Computed values

Within vdW-DF2, NbPd4 (space group I4/m) (remark: without LO-TO splitting) is found to have a highest-frequency Γ mode without LO–TO splitting of 173 cm^-1.
Cd_Mg in antifluorite magnesium methanide (1 out of 32) was studied in HSE, where its computed maximum gap around the Fermi energy equals 1.441 eV and its computed energy separation between the highest filled and lowest empty states equals 1.441 eV.
Cs3La2NpTe6 (space group C2/m) was studied in r2SCAN+rVV10, where its electron effective mass equals 0.55 m0.
vanadia (V2O5) (space group P2_1/c) was studied in r2SCAN+rVV10, where its hole density-of-states effective mass equals 12 m0, its effective density of states in the valence band at 300 K equals 9.9e+20 cm^-3 and its valence-band separation Ev1 − Ev2 equals 0.00 eV.
Within GGA-PBEsol, Cu2Sn3Pb (space group Pn-3m) is found to have a bulk modulus B of 71 GPa.
Within GGA-PBEsol, BaBiS3 (space group Imma) is found to have a lowest zone-center optical phonon frequency (negative if imaginary) of -60.99 cm^-1.
Experiment gives BiCrO3 (monoclinic distorted perovskite, C2/c) a band gap of 1.4 eV (powder, soft X-ray emission and absorption). BiCrO3 (space group R3m) was studied in r2SCAN+U, where its computed min. direct gap equals 2.31 eV and its computed band gap including spin-orbit coupling equals 1.99 eV.
Within r2SCAN+rVV10 with HSE06 band edges, V_As in K2GeAs2 (space group Ibam) is found to have a transition level ε(+1/0) measured from the VBM of 0.50 eV, a transition level ε(+1/0) measured down from the CBM of 1.07 eV, a transition level ε(0/−1) measured from the VBM of 0.86 eV and a transition level ε(0/−1) measured down from the CBM of 0.72 eV.